DFT results

Task: estimate the DFT-r2SCAN result for monoclinic Am<sub>2</sub>O<sub>2</sub>(SO<sub>4</sub>) [C2/c].
Answer: 6d-projected local density of states at the Fermi level per eV per americium atom 0.021, 5f-projected local density of states at the Fermi level per eV per americium atom 0.47, 3p-projected local density of states at the Fermi level per eV per sulfur atom 0.002 and 2p-projected local density of states at the Fermi level per eV per oxygen atom 0.019

Task: estimate the DFT-r2SCAN result for orthorhombic CuGaTeS [I2<sub>1</sub>2<sub>1</sub>2<sub>1</sub>].
Answer: maximum phonon frequency 321 cm^-1, maximum ω<sub>LO</sub>(Γ) 321 cm^-1, phonon band center 165 cm^-1, Θ<sub>D</sub> from the first moment of the phonon DOS 317 K, largest phonon band gap 11 cm^-1 and phonon zero-point energy E<sub>ZP</sub> 30.7 meV atom⁻¹

Task: estimate the DFT-r2SCAN result for Cs2LaGaTe4 [C2/m].
Answer: volume per atom 45.0 Å³ per atom

Task: estimate the optPBE-vdW result for tetragonal La<sub>3</sub>AuGa<sub>2</sub> [P4/mmm] ((001)-plane biaxial strain: -2.25%).
Answer: volume per atom 27.0 Å³ per atom

Task: estimate the r²SCAN+U result for orthorhombic MnAlF<sub>5</sub> [Cmcm].
Answer: magnitude of the Al quadrupole coupling constant 3.45 MHz and position of the highest-frequency peak in the aluminum NQR spectrum 1.03 MHz

Q: What does r²SCAN+rVV10 give for trigonal KPbInBr<sub>6</sub> [P-31c]?
A: The electric field gradient (EFG) V<sub>zz</sub> at potassium nuclei is 0.045 ×10²¹ V/m², the potassium electric field gradient (EFG) asymmetry parameter is 0.00, the magnitude of the K quadrupole coupling constant is 0.066 MHz, the position of the highest-frequency peak in the potassium NQR spectrum is 0.033 MHz, the electric field gradient (EFG) V<sub>zz</sub> at lead nuclei is 5.30 ×10²¹ V/m² and the lead electric field gradient (EFG) asymmetry parameter is 0.00.

Q: What does DFT-r2SCAN give for orthorhombic BaPdP<sub>2</sub> [Cmcm]?
A: The ε′(633 nm) is -1.4 and the imaginary part of the dielectric constant at a wavelength of 633 nm is 7.8.

Task: estimate the vdW-DF3-opt2 result for stannite-type Cu<sub>2</sub>CoSnS<sub>4</sub>.
Answer: spin magnetic moment of Co 1.84 Bohr magnetons

Experimentally, CuI (F-43m) has a volume of 29.08 Å³/atom (diffraction).
Task: estimate the HSE06+D3(BJ) result for CuI [C2/m].
Answer: volume per atom 28.7 Å³ per atom

Task: estimate the DFT-r2SCAN result for Nb3VW4 [P4/mmm].
Answer: ħω_p (intraband, unscreened) 7.57 eV, minimum Drude plasma frequency over polarization directions 6.82 eV, lowest plasmon energy 14.56 eV, −ε<sub>1</sub>/ε<sub>2</sub> at 633 nm 0.16, solar absorptance of an opaque sample 33 % and visible transmittance T<sub>vis</sub> at a film thickness of 10 nm 19 %

Task: estimate the r²SCAN+U shifted to the HSE06 gap result for orthorhombic Sr<sub>2</sub>FeGe<sub>2</sub>O<sub>7</sub> [P2<sub>1</sub>2<sub>1</sub>2].
Answer: computed offset of the absorption onset above the band gap 1.85 eV, threshold energy for direct absorption of 10 per micrometer 5.69 eV, coefficient of direct absorption for 589 nm light 0.016 per μm and ideal solar conversion efficiency of a 0.5 micron thick PV cell without phonon-assisted absorption 2.6 %

Q: What does DFT-r2SCAN give for MnP-type ZrTe?
A: The plasma frequency is 2.0 eV, the rms Fermi velocity √⟨v_F²⟩ is 0.31 ×10⁶ m/s, the density of states at the Fermi level for both spins is 0.39 per eV per atom, the λ is 0.28, the electron–phonon transport coupling constant λ<sub>tr</sub> is 0.28 and the energy below which phonons contribute 50% of the transport coupling constant λ<sub>tr</sub> is 15 meV.

Q: What does r²SCAN+U give for trigonal Mn<sub>2</sub>VF<sub>6</sub> [P-31m]?
A: The volume per atom is 12.6 Å³ per atom.

Task: estimate the PBEsol+D4 result for rhombohedral ordered Cs<sub>0.5</sub>K<sub>0.5</sub>H [R3m] (at the lattice parameters of CsRbH<sub>2</sub>).
Answer: lowest Γ-point phonon frequency excluding acoustic modes (imaginary reported as negative) 52.78 cm^-1, average high-frequency dielectric constant 3.131, n<sub>avg</sub> (long-wavelength limit, mean over directions) 1.770 and refractive index difference n<sub>e</sub> − n<sub>o</sub> 0.033

Q: What does r²SCAN+rVV10 with HSE06 band edges give for an Au-on-K antisite defect in triclinic K<sub>2</sub>Au<sub>2</sub>SnS<sub>4</sub> [P-1] (Wyckoff 2i, x = 0.21, y = 0.19, z = 0.58, growth conditions giving the defect its lowest formation energy)?
A: The defect formation energy at mid-gap is 1.04 eV.

Task: estimate the MS0 result for tetragonal Mn<sub>2</sub>Ru<sub>4</sub>SiGe [P4/mmm].
Answer: density of electronic states g(E) within roughly 0.2 eV on either side of the Fermi level 0.519 states/eV per atom, spin polarisation in the vicinity of the Fermi level 95.27 % and maximum atom-resolved spin moment 3.281 Bohr magnetons

Q: What does DFT-r2SCAN give for triclinic GdB<sub>3</sub>O<sub>6</sub> [P-1]?
A: The energy of the lowest non-ferromagnetic order relative to the ferromagnetic state is -1 meV per magnetic atom.

Q: What does HSE06 + SOC give for HgZn2Te3 [Cc]?
A: The Seebeck coefficient S of the undoped material at 600 K is -630 μV/K and the Seebeck coefficient S of the undoped material at 900 K is -404 μV/K.

Q: What does DFT-r2SCAN give for cubic Co<sub>7</sub>NiSi<sub>16</sub> [Fm-3m]?
A: The √⟨u²⟩ per Cartesian component for Co at 0 K is 0.037 angstrom, the √⟨u²⟩ per Cartesian component for Ni at 0 K is 0.038 angstrom and the √⟨u²⟩ per Cartesian component for Si at 0 K is 0.046 angstrom.

Q: What does r²SCAN+rVV10 give for the (001) surface of KSrTa2O6 [P4/mmm]?
A: The surface energy per unit area is 1.46 J/m2.

Q: What does r²SCAN shifted to the HSE06 gap give for Ca2BiSbO6 [R-3]?
A: The long-wavelength refractive index is 2.08, the ion-clamped dielectric constant is 4.32, the index of refraction at 589 nm is 2.15, the static electronic birefringence is 0.081, the birefringence Δn at 589 nm is 0.089 and the reciprocal dispersive power is 21.

Task: estimate the DFT-HSE06 result for InGa2AlP4 [R3m] (on the lattice of InGa2AlAs4).
Answer: computed minimum direct band gap 1.327 eV

Q: What does r²SCAN+rVV10 give for hexagonal RbCuTe [P-6m2]?
A: The hull distance is 14 meV atom⁻¹, the cohesive energy is 3.16 eV per atom, the volumetric mass density is 5.06 g cm⁻³ and the E<sub>form</sub> (SOC) is -0.668 eV per atom.

Q: What does DFT-HSE06 give for triclinic Tm<sub>3</sub>Bi<sub>13</sub>O<sub>24</sub> [P1] (remark: 4f levels left out)?
A: The computed min. direct gap is 3.57 eV.